First-principles data

| Crystal | Symmetry | System | Functional | Atomic volume [A^3/atom] | measured |
|---|---|---|---|---|---|
| trigonal Pb5SnS5Se | P3m1 | (0001) in-plane biaxial strain of +2.4% | PBEsol | 26.3 | - |
| Cd4O3F | Pmn21 | - | r2SCAN | 17.1 | - |
| tetragonal LaYSbO2 | I4mm | - | r2SCAN | 21.3 | - |
| C10H22Cl6Ga2Se2 | P-1 | - | r2SCAN+rVV10 | 12.2 | volume 12.73 Å³/atom (120 K, diffraction) |